At the PBEsol level, orthorhombic TiSiO<sub>4</sub> (No. 65) shows a lattice constant a of 6.239 Å, a unit cell dimension b of 6.294 Å, a lattice constant c of 2.786 Å, a mass density of 4.249 g/cc and an avg. NN distance r<sub>NN</sub> of 1.826 Å.

At the PBEsol level, cubic Zr<sub>4</sub>P<sub>3</sub>N (No. 221) shows an electronic DOS in a window of about ±0.4 eV centered on the Fermi energy of 0.427 states/eV per atom, a modulus of rigidity (Hill average) of 84.71 GPa, a Hill Young's modulus E<sub>H</sub> of 216.3 GPa, an ω<sub>max</sub>(Γ) of the simulation cell of 401.1 cm⁻¹, a Poisson's ratio (Voigt–Reuss–Hill average) of 0.277 and a polycrystalline P-wave velocity of 6.810 km s⁻¹.

According to r2SCAN, cubic AuCuPdMg (No. 216) has an abs. cross section per particle volume (small sphere in water, 400–700 nm) of 32 μm²/μm³ and an abs. cross section per particle volume (small sphere in water, 700–1350 nm) of 2.6 μm²/μm³.

At the HSE06 with spin–orbit coupling level, electrons in the conduction band of monoclinic HfSrSiO<sub>5</sub> (No. 15) shows an absolute Seebeck coefficient S(T = 300 K) at doping level N = 1e+18 cm⁻³ of -439 uV/K, an absolute Seebeck coefficient S(T = 300 K) at doping level N = 1e+19 cm⁻³ of -246 uV/K, an absolute Seebeck coefficient S(T = 300 K) at doping level N = 1e+20 cm⁻³ of -91 uV/K and an absolute Seebeck coefficient S(T = 300 K) at doping level N = 1e+21 cm⁻³ of -42 uV/K.

At the r²SCAN+rVV10 level, rhombohedral ordered HgTe<sub>0.5</sub>Se<sub>0.5</sub> (No. 160) shows a Hg 5d PDOS per atom integrated over occupied states of 10, a DOS-weighted average of E − E<sub>F</sub> over occupied Hg 5d states of -7.03 eV, a Te 5s PDOS per atom integrated over occupied states of 1.9, a DOS-weighted average of E − E<sub>F</sub> over occupied Te 5s states of -11.34 eV, a Te 5p PDOS per atom integrated over occupied states of 4.8 and a DOS-weighted average of E − E<sub>F</sub> over occupied Te 5p states of -2.48 eV.

According to HSE06 with r²SCAN's spin-orbit shift, 1L-Bi<sub>2</sub>Se<sub>3</sub>/1L-phosphorene (remark: unreliable, as it has next to no gap) has a calculated band gap E<sub>g</sub> of phosphorene of 1.55 eV.

According to r2SCAN, tetragonal Rh<sub>6</sub>NbHf (No. 123) has a Hf 5d contribution to N(E<sub>F</sub>) in states per eV per Hf atom of 0.29, a Nb 4d contribution to N(E<sub>F</sub>) in states per eV per Nb atom of 0.35 and a Rh 4d contribution to N(E<sub>F</sub>) in states per eV per Rh atom of 0.53.

According to r²SCAN+rVV10, P63/mmc Ru(10-10) on I4/mmm Bi2O2Se(112) (remark: this method failed a lab check: work of separation) has a work of separation of 2.21 J m⁻².

According to r2SCAN, NiRh3 (P4/mmm) has an abs. cross section per particle volume (small sphere in water, 400–700 nm) of 7.5 μm²/μm³ and an abs. cross section per particle volume (small sphere in water, 700–1350 nm) of 1.6 μm²/μm³.

According to r2SCAN, In3Al5O12 (Ia-3d) (at 300 K) has a phononic part of the thermal conductivity of 3.4 W/m-K, a lattice thermal conductivity without isotope scattering of 3.6 W/m-K, a phonon thermal conductivity κ<sub>ph</sub> in grains of size 100 nm of 2.8 W/m-K, a thermal diffusivity of the lattice of 1.2 mm²/s, a constant-volume volumetric heat capacity ρc_v of 2.81 MJ/(m³ K) and a heat-capacity-weighted anharmonic linewidth-to-frequency ratio in percent of 3.2.

At the r²SCAN+U+rVV10 shifted to the HSE06 gap level, tetragonal FeCs<sub>4</sub>SbCl<sub>12</sub> (No. 123) shows a static index of refraction (electronic only) of 1.83, a high-frequency dielectric constant of 3.34, a refractive index at a wavelength of 589 nm of 1.97, a Δn(λ → ∞) of 0.018, a double refraction for 589 nm light of 0.023 and a direct-transition absorption onset at α = 1 × 10⁴ cm⁻¹ of 2.03 eV.

According to r²SCAN+rVV10, Pbcn BiVO4(010) on P21/c La2SiO5(100) has a work of separation of 1.04 J m⁻², a shortest interfacial contact distance of 2.15 Å and an interface dipole of 1.74 eV.

At the r2SCAN level, tetragonal Ga<sub>3</sub>Zn (No. 123) shows an abs. cross section per particle volume (small sphere in water, 400–700 nm) of 3.2 μm²/μm³ and an abs. cross section per particle volume (small sphere in water, 700–1350 nm) of 0.71 μm²/μm³.

At the r2SCAN level, tetragonal FeHfMgSc (No. 99) shows an electric field gradient (EFG) V<sub>zz</sub> at scandium nuclei of 0.65 ×10²¹ V/m², a Sc-site field-gradient asymmetry parameter of 0.00, a size of the Sc NMR quadrupolar coupling C<sub>Q</sub> of 3.46 MHz, a highest NQR transition frequency for Sc of 0.741 MHz, an electric field gradient (EFG) V<sub>zz</sub> at magnesium nuclei of -0.32 ×10²¹ V/m² and a Mg-site field-gradient asymmetry parameter of 0.00.

According to HSE06+D3(BJ), triclinic C<sub>18</sub>H<sub>12</sub>N<sub>2</sub>S<sub>2</sub> (No. 2) has a calculated E<sub>g</sub> of 1.00 eV.

At the r²SCAN with HSE06 band edges level, the Fe<sub>i</sub> defect in orthorhombic ZrO<sub>2</sub> (No. 29) (in the growth that favours it most) (remark: further charges may be stable) shows an E<sub>f</sub>(q = +4, E<sub>F</sub> = E<sub>VBM</sub>) of -5.88 eV, an E<sub>f</sub>(q = +3, E<sub>F</sub> = E<sub>VBM</sub>) of -4.74 eV, an E<sub>f</sub>(q = +2, E<sub>F</sub> = E<sub>VBM</sub>) of -2.60 eV, an E<sub>f</sub>(q = 0, E<sub>F</sub> = E<sub>VBM</sub>) of 4.33 eV and an E<sub>f</sub>(q = -1, E<sub>F</sub> = E<sub>VBM</sub>) of 8.52 eV.

According to PBEsol, hexagonal BeNi<sub>2</sub>V (11-23) (No. 194) (no spin) has a surface energy of 2.80 J m⁻².

At the r2SCAN level, rhombohedral InAgS<sub>2</sub> (No. 160) shows a rate of change of the band gap with pressure of 49.8 meV/GPa, a calculated band-gap deformation potential dE_g/d ln V of -3.45 eV, a calculated logarithmic volume derivative of the minimum direct bandgap of -3.85 eV and a bulk modulus of elasticity of 69.2 GPa. Measurements on InAgS2 (chalcopyrite, I-42d) find a bulk modulus of 54.1 GPa.

According to r²SCAN+rVV10 with HSE06 band edges, the CaF<sub>2</sub>(110) (Fm-3m)/CaTiO<sub>3</sub>(001) (Pnma) interface has an E<sub>v</sub>(CaF<sub>2</sub>) - E<sub>v</sub>(CaTiO<sub>3</sub>) of -2.15 eV and an E<sub>c</sub>(CaF<sub>2</sub>) - E<sub>c</sub>(CaTiO<sub>3</sub>) of 3.42 eV.

According to HSE06, InGa3Sb4 (P-43m) has a calculated smallest direct band-gap energy E<sub>g</sub>,dir of 0.53 eV, a calculated energy gap including spin-orbit interaction of 0.28 eV and a calculated lowest direct bandgap including spin-orbit interaction of 0.28 eV. Experimentally, Ga0.75In0.25Sb (alloy, F-43m) has a band gap of 0.5 eV (polycrystal, 300 K, electrical and optical).

At the Boltzmann equation in the hybrid HSE06, with Pt's mass set to 48 level, monoclinic SnPt<sub>2</sub>CaO<sub>6</sub> (No. 10) (temperature: 300, mass of: Pt, mass: 48.0) shows an off-diagonal share of the phonon thermal conductivity at room temperature in an HSE06 BTE calculation with the mass of one atomic species changed of 0.88 %, a HSE06-BTE ratio of four-phonon to total scattering for heat-conducting modes at room temperature, with the mass of one atomic species altered of 4.5 %, a MFP above which phonons carry half of the heat at room temperature (HSE06 Boltzmann transport, mass of one element altered) of 191.3 nm, a κ<sub>lat</sub>(300 K) along the a axis from the BTE with HSE06 force constants and mass substitution on one element of 23.93 W/m-K, a lattice thermal conductivity along the b axis at room temperature from the Boltzmann transport equation in HSE06 with the atomic mass of one element changed of 34.55 W/m-K and a c-axis lattice thermal conductivity κ<sub>l</sub> at room temperature from Boltzmann transport with the HSE06 hybrid functional and a modified mass for one element of 25.18 W/m-K.

At the r²SCAN+rVV10 level, tetragonal SnY<sub>5</sub>S<sub>4</sub> (No. 87) shows a mass density of 5.04 g/cc, an energy relative to competing phases of 47 meV per atom, an energy of cohesion of 5.75 eV atom⁻¹ and a DOS at E<sub>F</sub> of 0.35 per eV per atom.

At the r2SCAN level, NaNbO2 (P63/mmc) shows an average volume per atom of 10.9 Å³/atom. Experiment gives it a volume of 11.01 Å³/atom (diffraction).

At the r2SCAN level, LaScGe2O7 (C2) shows a strongest infrared line wavenumber of 740 cm⁻¹, a maximum IR mode intensity of 1306 km/mol, a combined IR intensity of all vibrational modes of 9137 km/mol and a maximum polar-mode LO frequency ω<sub>LO</sub> of 862 cm⁻¹.